{"formula": "SiOs (P213, Z = 4, diffraction)", "source": "experimental", "conventional cell volume": "105.8 Å³, or 13.22 Å³ per atom"}
{"formula": "Ho3Cu4Sn4 (Immm, Z = 2, powder diffraction)", "source": "experimental", "conventional cell volume": "444.7 Å³, or 20.21 Å³ per atom"}
{"formula": "CdSe (hexagonal, P63mc, 4 atoms per cell, 297 K)", "source": "experimental", "conventional cell volume": "112.3 Å³, or 28.06 Å³ per atom"}
{"formula": "VS (B8_1, P63/mmc, Z = 2)", "source": "experimental", "conventional cell volume": "56.83 Å³, or 14.21 Å³ per atom"}
{"formula": "CeScSi (I4/mmm, 12 atoms per cell, single crystal, single-crystal X-ray photographs)", "source": "experimental", "conventional cell volume": "292.1 Å³, or 24.35 Å³ per atom"}
{"formula": "Cs2AgBiCl6 (Fm-3m, 40 atoms per cell, powder X-ray diffraction at room temperature)", "source": "experimental", "conventional cell volume": "1251 Å³, or 31.27 Å³ per atom"}
{"formula": "KBaVO4 (Pnma, 28 atoms per cell, diffraction)", "source": "experimental", "conventional cell volume": "475.8 Å³, or 16.99 Å³ per atom"}
{"formula": "TcOF4 (P63/m, 36 atoms per cell, diffraction)", "source": "experimental", "conventional cell volume": "555.6 Å³, or 15.43 Å³ per atom"}
{"formula": "B5Pb2BrO9 (Pnn2, Z = 4, diffraction)", "source": "experimental", "conventional cell volume": "861.5 Å³, or 12.67 Å³ per atom"}
{"formula": "Cs3Au2Br11 (P21/c, 64 atoms per cell, diffraction)", "source": "experimental", "conventional cell volume": "2280 Å³, or 35.62 Å³ per atom"}
{"formula": "LiBr (NaCl structure, Fm-3m, Z = 4, 299 K)", "source": "experimental", "conventional cell volume": "166.5 Å³, or 20.81 Å³ per atom"}
{"formula": "USiO4 (coffinite, I41/amd, Z = 4)", "source": "experimental", "conventional cell volume": "305.1 Å³, or 12.71 Å³ per atom"}
{"formula": "TaSn2 (Fddd, Z = 16, diffraction)", "source": "experimental", "conventional cell volume": "1058 Å³, or 22.04 Å³ per atom"}
{"formula": "CaMgSiO4 (Pnma, Z = 4, diffraction)", "source": "experimental", "conventional cell volume": "341.6 Å³, or 12.20 Å³ per atom"}
{"formula": "TaC (rock-salt, Fm-3m, 8 atoms per cell)", "source": "experimental", "conventional cell volume": "87.53 Å³, or 10.94 Å³ per atom"}
{"formula": "C11H12O5 (P1, 28 atoms per cell, 291 K, diffraction)", "source": "experimental", "conventional cell volume": "259.3 Å³, or 9.26 Å³ per atom"}